Calculated properties

compound & symmetry & method & remark & result & measured \\
\hline
cubic calcium fluoride (CaF$_2$) & Fm$\bar{3}$m, #225 & optB86b-vdW & - & isotropic modulus of rigidity 41.4 GPa; isotropic Young's modulus 107 GPa; isotropic Poisson's ratio 0.290; c$_{11}$ 164 GPa; c$_{12}$ 44.9 GPa; c$_{13}$ 44.9 GPa & shear modulus = 42 GPa (cubic, polycrystal, 293 K), Young's modulus = 110 GPa, Poisson's ratio = 0.284 (fluorite, 298 K, Hill average of single-crystal constants, pulse ultrasonic), C11 = 162.8 GPa (fluorite, single crystal), C12 = 46.6 GPa (fluorspar, single crystal, 298 K) \\
orthorhombic cobalt ferrite (CoFe$_2$O$_4$) & Imma, #74 & r²SCAN+U & - & isotropic modulus of rigidity 71.9 GPa; isotropic Young's modulus 192 GPa; isotropic Poisson's ratio 0.334 & CoFe2O4 (Fd-3m): Poisson's ratio = 0.307 (polycrystal, 95% dense, ultrasonic longitudinal and transverse speeds) \\
eulytine (bismuth orthosilicate) & - & r²SCAN+D3 & - & isotropic modulus of rigidity 57.7 GPa; isotropic Young's modulus 136 GPa; isotropic Poisson's ratio 0.181; c$_{11}$ 154 GPa; c$_{12}$ 29.7 GPa; c$_{13}$ 29.7 GPa & - \\
hexagonal magnesium diboride & - & r²SCAN0 & - & isotropic modulus of rigidity 133 GPa; isotropic Young's modulus 310 GPa; isotropic Poisson's ratio 0.167; c$_{11}$ 449 GPa; c$_{12}$ 61.1 GPa; c$_{13}$ 25.6 GPa & shear modulus = 115.3 GPa (ceramic, resonant ultrasound spectroscopy), Young's modulus = 273.5 GPa (ceramic, resonant ultrasound spectroscopy), Poisson's ratio = 0.183 (ceramic, resonant ultrasound spectroscopy) \\
zincblende cadmium sulfide & - & AM05 & - & isotropic modulus of rigidity 18.9 GPa; isotropic Young's modulus 51.0 GPa; isotropic Poisson's ratio 0.354; c$_{11}$ 72.4 GPa; c$_{12}$ 51.2 GPa; c$_{13}$ 51.2 GPa & CdS (P63mc): shear modulus = 15 GPa, Young's modulus = 45 GPa; CdS (hexagonal, P63mc): Poisson's ratio = 0.38 (293 K, polycrystal average from single-crystal data) \\
C14 TiCr2 & P63/mmc & revTPSS & - & isotropic modulus of rigidity 78.6 GPa; isotropic Young's modulus 210 GPa; isotropic Poisson's ratio 0.338; c$_{11}$ 344 GPa; c$_{12}$ 152 GPa; c$_{13}$ 159 GPa & - \\
Al & Fm-3m & SCAN & - & isotropic modulus of rigidity 22.3 GPa; isotropic Young's modulus 61.1 GPa; isotropic Poisson's ratio 0.373; c$_{11}$ 111 GPa; c$_{12}$ 65.2 GPa; c$_{13}$ 65.2 GPa & shear modulus = 27 GPa (fcc), Young's modulus = 68 GPa (bonding wire), Poisson's ratio = 0.34 (face-centered cubic), C11 = 106.8 GPa (single crystal, 298 K, adiabatic), C12 = 61.9 GPa (fcc, single crystal, extrapolated to 0 K) \\
wolframite indium niobate & - & rVV10 & - & isotropic modulus of rigidity 61.3 GPa; isotropic Young's modulus 163 GPa; isotropic Poisson's ratio 0.331; c$_{11}$ 234 GPa; c$_{12}$ 135 GPa; c$_{13}$ 135 GPa & - \\
Ni2Si & Pnma & vdW-DF2 & it relaxed far from the starting structure & isotropic modulus of rigidity 36.8 GPa; isotropic Young's modulus 102 GPa; isotropic Poisson's ratio 0.383; c$_{11}$ 154 GPa; c$_{12}$ 143 GPa; c$_{13}$ 108 GPa & Young's modulus = 160.88 GPa \\
gray arsenic & R$\bar{3}$m, #166 & PBE+D3 & - & isotropic modulus of rigidity 41.6 GPa; isotropic Young's modulus 100 GPa; isotropic Poisson's ratio 0.202; c$_{11}$ 150 GPa; c$_{12}$ 42.2 GPa; c$_{13}$ 29.6 GPa & Young's modulus = 39 GPa, C11 = 123.6 GPa (α-As), C12 = 19.7 GPa (α-As), C13 = 62.3 GPa (α-As) \\